Calculated properties

r2SCAN+rVV10 gives BaMg₄Ge₂ in P4₂/mnm, no. 136 a volume of 24 Å³/atom.
GGA-PBE gives alpha-AlF₃ in R3̄c, no. 167 a volume of 12 Å³/atom. Experimentally, AlF3 (R-3c) has a volume of 10.92 Å³/atom (diffraction).
GGA-PBE gives antiperovskite K₃AuO (at 3 GPa) a volume of 27 Å³/atom. When K3AuO (Pm-3m) at ambient pressure is measured, the volume is 28.78 Å³/atom (diffraction).
rev-vdW-DF2 predicts that BN in P-6m2 has a volume of 9 Å³/atom. Experiment gives BN (F-43m) a volume of 5.91 Å³/atom (diffraction).